DFT results

iron(II) pyroborate (No. 2) | r²SCAN | computed direct gap Eg^dir 0.83 eV; vs lab value: band gap 3.6 eV (absorption edge from diffuse reflectance)